PBEsol run on Ru: the Ru(0001) surface with 4 Cl added, structure 0af9be finished: energy referenced to the starting point = -3.30 eV
r2SCAN+rVV10 run on monoclinic La4PdO7 (#12) finished: formation energy = -3.25 eV per atom
r2SCAN+rVV10 run on rhombohedral RbPb2SbTe (#160) finished: V/N = 37.4 A^3/atom
PBE run on TaSiC2 (P63mc) (remark: without LO-TO splitting) finished: top zone-centre optical mode = 696 cm-1
r2SCAN+rVV10 run on RhAsS (P213) finished: D_calc = 7.18 g/cc, formation energy ΔE_cp relative to the most competing phases = 7 meV atom⁻¹, cohesion energy = 4.75 eV per atom [experiment: RhAsS (pyrite-type derivative): density = 7.22 g/cm³ (298 K, X-ray density)]
PET-OMat-S (machine-learned potential) run on hexagonal TaNbN2 (#187), (1,1) superlattice finished: polycrystalline shear modulus in the Voigt-Reuss-Hill approximation = 218.0 GPa, Young's modulus (Voigt–Reuss–Hill average) = 536.5 GPa, C11 = 615.7 GPa, C12 = 192.0 GPa, C13 = 151.7 GPa, C33 = 770.8 GPa
r2SCAN+SOC run on trigonal Ti2PtAl (#156) finished: formation energy = -0.46 eV per atom
PBEsol+DMFT at 600 K with a fixed double counting run on orthorhombic CoPtO4 (#31), double counting: fixed, kelvin: 600 finished: spectral weight on magnetic ions normalised to the total at the poorer edge of the DMFT energy gap, assigned 0 if there is no gap or a broad band sets it = 0.0 %
r2SCAN run on tetragonal BaAu6As2 (#123) finished: V/N = 21.0 A^3/atom
r2SCAN run on orthorhombic ScAl (#63) finished: formation energy = -0.44 eV per atom
PBEsol run on rhombohedral RbScS2 (#166) finished: K_0 = 52 GPa
r2SCAN+U+rVV10 run on CoIBr (I4122) finished: formation energy = -0.43 eV per atom
r2SCAN+rVV10 run on LiBa2AgO4 (I4/mmm) finished: net magnetization = 0.00 μB/atom
at 1064 nm, r2SCAN carried to HSE06's gap by Miller's rule run on trigonal LaGaWO6 (#149), wavelength: 1064 finished: effective nonlinear optical coefficient at 1064 nm maximized over phase-matching directions = 1.24 pm/V, d_eff²/n³ for phase-matched SHG at 1064 nm = 0.181 pm²/V², orientationally averaged second-order non-linear coefficient d for a 1064 nm pump = 1.29 pm/V, maximum second-order NLO coefficient d with the second harmonic co-polarized with the 1064 nm pump = 1.87 pm/V
PET-MAD-S 1.6 (machine-learned potential) run on tetragonal Nb4CN2 (#139) finished: polycrystalline shear modulus in the Voigt-Reuss-Hill approximation = 101.0 GPa, Young's modulus (Voigt–Reuss–Hill average) = 264.9 GPa, C11 = 482.6 GPa, C12 = 106.4 GPa, C13 = 138.5 GPa, C33 = 380.9 GPa
r2SCAN+rVV10 run on tetragonal NdPtAsO (#129) finished: majority-minus-minority spin polarisation of the current = 0.0 %, Fermi velocity (RMS average) = 6.29 10⁵ m/s, ω_p,min over all directions = 0.71 eV, ρλ product = 16.7 10⁻¹⁶ Ω m², ρ_0λ along the optimal transport axis = 11.2 10⁻¹⁶ Ω m², product of bulk resistivity and mean free path along the least favourable axis = 608.6 10⁻¹⁶ Ω m²
PBEsol run on LaRhGa3 (I4mm) finished: calculated energy gap = 0.00 eV
PBE+D3(BJ) run on monoclinic TaSnSe4 (#10), sheet, 1-layer finished: cleavage energy = 0.44 J/m^2
r2SCAN+rVV10 run on tetragonal PdTeI (#131) finished: plasma energy (minimum over polarisation directions) = 1.25 eV, flat-surface absorptance averaged over the solar spectrum = 46 %, −ε′/ε″ (633 nm) = 0.00, power reflection coefficient at 633 nm = 56 %
LDA run on MoSeTe, sheet, two layers, parallel, Te over a hollow finished: interlayer binding energy of the bilayer = 0.259 J/m^2
r2SCAN run on tetragonal Li2HgO2 (#139) finished: K_0 = 71 GPa
SevenNet-0 (machine-learned potential) run on tetragonal SrCaGaTaO6 (#82) finished: formation energy = -2.78 eV per atom
PBEsol run on tetragonal PbTiO3 (#99), (001) in-plane biaxial strain of -2% finished: θ_D from elastic constants = 324.8 K [experiment: unstrained PbTiO3 (P4mm): Debye temperature = 337 K (polycrystal, calorimetric, specific heat)]
r2SCAN+D3(BJ) run on alpha-Ge3N4, P = 8 GPa finished: V/N = 11.8 A^3/atom
HSE06 run on RbK2Cu3P2 (R-3m) finished: calculated energy gap = 2.08 eV
r2SCAN+rVV10, against HSE06's band edges run on PbLu2Se4 (Pnma), interstitial H finished: trap depth of the deepest defect level, relative to the nearest band edge = 0.96 eV, H_i donor level below the CBM = 0.96 eV, acceptor level position above E_v = 1.39 eV, defect formation energy of the +1 hydrogen interstitial at the valence band edge with respect to gaseous H2 = 0.36 eV
an independent-particle absorption spectrum (r2SCAN+rVV10, shifted to HSE06's gap) run on NaSnI3 (R3c) finished: theoretical maximum solar cell efficiency for a film 100 nm thick = 15.2 %, birefringence at a wavelength of 589 nm = 0.018, refractive index n (λ = 589 nm) = 2.82, calculated absorption onset relative to the band gap = 0.07 eV
GW (G0W0 from r2SCAN) run on cubic CsSnCl3 (Pm-3m), start: r²SCAN finished: calculated energy gap = 1.87 eV [experiment: optical gap = 2.83 eV (at room temperature, by diffuse reflectance, on a powder)]
GW (G0W0 from PBEsol) run on cubic NaPF6 (#225), (001) in-plane biaxial strain of +4.5% finished: calculated minimum vertical band gap = 12.33 eV
HSE06 run on monoclinic Mg7H12F2 (#10) (remark: without LO-TO splitting) finished: top zone-centre optical mode = 1506 cm-1
HSE06 run on trigonal RhTeI (#156) finished: calculated minimum direct energy gap = 1.58 eV, calculated E_g^SOC = 0.71 eV
PBEsol run on cubic Ti (#225) finished: V/N = 16.7 A^3/atom [experiment: Ti (P63/mmc): volume = 17.66 Å³/atom (diffraction)]